{"compound": "full-Heusler Ru2HfSn", "method": "r²SCAN", "reflectance (450 nm) [%]": 44, "reflectance (550 nm) [%]": 54, "reflectance (633 nm) [%]": 52, "reflectance (650 nm) [%]": 51}
{"compound": "InGa4AlNP5", "space_group": "Cm, No. 8", "method": "LAK", "calculated band gap [eV]": 0.90}
{"compound": "Ag3PoF7", "space_group": "Cm, No. 8", "method": "r²SCAN", "electron effective mass [m_e]": 1.80}
{"compound": "Sb2TeS2", "space_group": "R3m, No. 160", "system": "conduction electrons", "method": "r²SCAN with spin–orbit coupling", "remark": "The undoped crystal's own electrons and holes change the coefficient by 10 μV/K or more up to 10¹⁸ per cm³ at 600 K and up to 10¹⁹ at 900 K, and the second set's often at heavier doping and lower temperature too. Those values, of which some even have their sign reversed, hang on the gap, and on giving electrons and holes the same relaxation time. r2SCAN usually makes a gap too narrow. HSE06 gives these bands a gap of 0.70 eV", "Seebeck coefficient at 900 K (doping 1e+18 per cm³) [μV/K]": 27, "Seebeck coefficient at 900 K (doping 1e+19 per cm³) [μV/K]": -206, "Seebeck coefficient at 900 K (doping 1e+20 per cm³) [μV/K]": -186, "Seebeck coefficient at 900 K (doping 1e+21 per cm³) [μV/K]": -107}
{"compound": "ScMnCoP2", "space_group": "I-4m2, No. 119", "method": "r²SCAN", "interband ε2 (0.5 eV)": 34, "interband ε2 (0.75 eV)": 41, "interband ε2 (1 eV)": 26, "interband ε2 (1.25 eV)": 23, "interband ε2 (1.5 eV)": 20, "interband ε2 (2 eV)": 14}
{"compound": "BiSBr", "space_group": "P21/m, No. 11", "system": "two-dimensional crystal, 3-layer stack", "observed": "BiSBr (Pnma): smallest direct gap = 2.25 eV (nanostructure, optical absorption)", "method": "HISS", "calculated smallest direct gap [eV]": 2.927, "hole mass (harmonic mean over directions) [m_e]": 1.214}
{"compound": "bridgmanite (MgSiO3)", "system": "O vacancy defect, 8d site (0.2, 0.55, 0.7)", "method": "r²SCAN with HSE06 band edges", "transition level above valence band (+2/+1) [eV]": 4.04, "transition level below conduction band (+2/+1) [eV]": 3.89, "transition level above valence band (+1/0) [eV]": 4.31, "transition level below conduction band (+1/0) [eV]": 3.62, "transition level above valence band (0/-1) [eV]": 6.77, "transition level below conduction band (0/-1) [eV]": 1.17}
{"compound": "Au2(SeO3)2(SeO4)", "space_group": "Cmc21, No. 36", "system": "Cu in an interstitial position, assuming phase equilibrium with the bulk decomposition products", "method": "r²SCAN+rVV10 with HSE06 band edges", "remark": "further charges may be stable", "formation energy with Fermi level in mid gap [eV]": 1.13}
{"compound": "fluorite ThO2", "observed": "C44 = 79 GPa (single crystal, ultrasonic pulse echo)", "method": "PBE", "elastic constant C33 [GPa]": 351, "elastic constant C44 [GPa]": 69.4, "elastic constant C66 [GPa]": 69.4}
{"compound": "LaAuZn2", "space_group": "F-43m, No. 216", "method": "r²SCAN", "mean Bader charge (La) [e]": 1.44, "mean Bader charge (Au) [e]": -1.13, "mean Bader charge (Zn) [e]": -0.15}
{"compound": "Na2La2PtO6", "space_group": "C2, No. 5", "method": "r²SCAN", "cohesive energy with spin-orbit coupling [eV/atom]": 5.32}
{"compound": "BiMnIrO6", "space_group": "P42nm", "method": "r²SCAN+U", "remark": "without LO-TO splitting", "highest zone-center phonon [cm-1]": 663}
{"compound": "Mg4P6N12S", "space_group": "I-43m, No. 217", "system": "N-site Si", "method": "r²SCAN with HSE06 band edges", "unpaired electrons (charge +3)": 0.00, "unpaired electrons (charge +2)": 1, "unpaired electrons (charge +1)": 0.00, "unpaired electrons (charge 0)": 1, "unpaired electrons (charge -1)": 0.00}
{"compound": "Sr4WSnO8", "space_group": "P4/mmm", "method": "PBEsol", "volume [Å³/atom]": 14.3}
{"compound": "KNa2ScBr6", "space_group": "R3, No. 146", "method": "r²SCAN+rVV10", "hole mass (in the ab plane) [m_e]": 20, "hole mass (along c) [m_e]": 9.7}
{"compound": "FrPO2N2H4", "space_group": "P43212", "method": "r²SCAN", "electrons per atom (filled shells, P 3p)": 1.3, "band centre from the valence band top (filled shells, P 3p) [eV]": -5.32, "electrons per atom (filled shells, O 2p)": 5.1, "band centre from the valence band top (filled shells, O 2p) [eV]": -2.01, "electrons per atom (filled shells, N 2p)": 4.4, "band centre from the valence band top (filled shells, N 2p) [eV]": -4.22}
{"compound": "amorphous Si-La-O (cation ratio Si:La = 66:34)", "method": "r²SCAN+rVV10", "remark": "a learned potential made the glass", "Cahill-Pohl minimum thermal conductivity at 300 K [W/(m K)]": 0.89, "Cahill-Pohl minimum thermal conductivity at high temperature [W/(m K)]": 0.99, "longitudinal speed of sound [km/s]": 5.01, "transverse speed of sound [km/s]": 2.75}
{"compound": "Ra4GeSiS8", "space_group": "Pmc21", "system": "Rb on Ra's site", "method": "the study of a defect (r²SCAN+rVV10, along one configuration coordinate)", "width of the defect's emission band at half its height, at 300 K [eV]": 0.52, "defect's Huang-Rhys factor": 26.9}
{"compound": "K2NaLiZn2S4", "space_group": "C222", "method": "WC", "calculated band gap [eV]": 2.16}
{"compound": "Rh4IrCu", "space_group": "C2/m, No. 12", "method": "r²SCAN", "field gradient Vzz (Cu) [×10²¹ V/m²]": -0.53, "field gradient's asymmetry (Cu)": 0.24, "quadrupole coupling size (Cu) [MHz]": 2.84, "highest NQR line (Cu) [MHz]": 1.43}
{"compound": "K2NiF4-type Ca2SiO4", "method": "r²SCAN", "depth of the self-trapped hole's level [eV]": 1.49, "hole self-trapping energy [eV]": 0.425}
{"compound": "U3Ga5", "space_group": "Cmcm", "observed": "volume = 20.88 Å³/atom (diffraction)", "method": "r²SCAN", "volume [Å³/atom]": 21.4}
{"compound": "CuNiRhF6", "space_group": "P42nm", "method": "r²SCAN+U", "nearest neighbours (Ni–F) [Å]": 1.99, "nearest neighbours (Rh–F) [Å]": 2.02, "nearest neighbours (Cu–F) [Å]": 2.04}
{"compound": "BaPtF4", "space_group": "I4/mcm, No. 140", "method": "HSE06", "calculated least direct gap [eV]": 4.24, "calculated band gap with spin-orbit coupling [eV]": 4.06}